According to HSE06, BiInSn2S5 (space group Cmc21) has a calculated bandgap in the monolayer limit of 2.22 eV. At the r2SCAN level, a-HfSiO4 covered by Bi3Co (remark: a learned potential made the glass; this method failed a lab check: effective work function on HfO₂) shows a Φ_m,eff of 4.32 eV. At the r2SCAN+rVV10 with HSE06 band edges level, the tin vacancy in kesterite AgCuZnSnSe4 (in the growth that favours it most) (remark: further charges may be stable) shows a formation energy (charge +2, Fermi level at VBM) of 2.21 eV, a formation energy (charge +1, Fermi level at VBM) of 2.39 eV and a formation energy (charge 0, Fermi level at VBM) of 2.73 eV. According to r2SCAN+rVV10, Sc6Mg2C (space group Fm-3m) has a largest atomic magnetic moment of 0.04 μ_B, a J_s of 0.03 T and a magnitude of the spin polarisation P at the Fermi energy of 43 %. At the PBEsol level, NbVNi12In2 (space group I4/mmm) shows a volume per atom of 11.9 Å^3/atom. According to full matrix elements in PBEsol, on HSE06's bands, tetragonal TlInTe2 (space group No. 140) has a mobility of holes computed using the full matrix elements of 82 cm² V⁻¹ s⁻¹. According to r2SCAN, VNi6Zn (space group P4/mmm) has a R at λ = 450 nm of 68 %, a R at λ = 550 nm of 71 %, a R at λ = 633 nm of 71 % and a R at λ = 650 nm of 72 %. At the HSE06+D3 level, SbB31N32 (space group Imm2) (remark: the magnetic order is undecided) shows a largest atomic magnetic moment of 0.15 μ_B and a J_s of 0.04 T. At the r2SCAN level, V2MnGe (space group No. 40) shows a ρ × λ (worst axis) of 31.2 ×10⁻¹⁶ Ω m² and a charge-current spin polarization P_j of 33 %. At the PET-OMAD-S (machine-learned potential) level, Hg3BeS4 (space group R3m) shows a volume per atom of 22.3 Å^3/atom. According to r2SCAN, gamma-Y2Si2O7 (temperature: 300) has a lattice contribution to the thermal conductivity at 300 K, maximized over direction (Boltzmann equation, r2SCAN functional) of 6.21 W/(m K), a direction-averaged phonon thermal conductivity of the isotopically pure crystal at 300 K from the Boltzmann transport equation with r2SCAN of 5.73 W/(m K), a 4ph scattering rate Γ_4ph normalised by the total rate for heat-carrying modes at 300 K (BTE with r2SCAN force constants) of 13.4 %, a cutoff MFP giving half of the total lattice thermal conductivity at 300 K by the BTE with the r2SCAN meta-GGA of 35.0 nm, a r2SCAN phonon thermal conductivity in the a direction at 300 K from Boltzmann transport theory of 5.59 W/(m K) and a b-axis κ_l at T = 300 K obtained by solving the BTE with the r²SCAN functional of 5.60 W/(m K). In experiments on Y2Si2O7 (C2/m), the thermal conductivity is 5.4 W/(m K) (295 K). According to r2SCAN, the (001) surface of ReFeP (space group Pnma) (ending in Re over P) has an outward shift δz of outer Re atoms with respect to mid-slab of -0.21 Å. At the r2SCAN + SOC level, hole carriers in BaSrInNbO6 (space group No. 216) shows a S (600 K, doping 1e+18 cm⁻³) of 818 uV/K, a S (600 K, doping 1e+19 cm⁻³) of 620 uV/K, a S (600 K, doping 1e+20 cm⁻³) of 422 uV/K and a S (600 K, doping 1e+21 cm⁻³) of 227 uV/K. At the r2SCAN level, Ca2Ni9Ga8 (space group R-3m) shows a crystallographic density D_x of 7.39 g/cm^3, an energy above the lowest-energy combination of other phases of -6 meV atom⁻¹, an atomisation energy per atom of 4.06 eV/atom and a total DOS at the Fermi energy of 0.43 per eV per atom. At the r2SCAN level, Hf6CN (space group No. 163) shows an ω_p of 2.18 eV, a root-mean-square Fermi velocity of 2.14 ×10⁵ m/s, a λ × ρ_0 of 24.0 ×10⁻¹⁶ Ω m², a plasma frequency along the direction where it is lowest of 2.17 eV, a largest principal value of ω_p of 2.19 eV and a ρ × λ (best axis) of 24.0 ×10⁻¹⁶ Ω m². At the r2SCAN level, an atomically thin sheet of WSTe shows a calculated widest band gap in the vicinity of the Fermi level of 1.258 eV and a calculated E_gap (HOMO-LUMO) of 1.258 eV.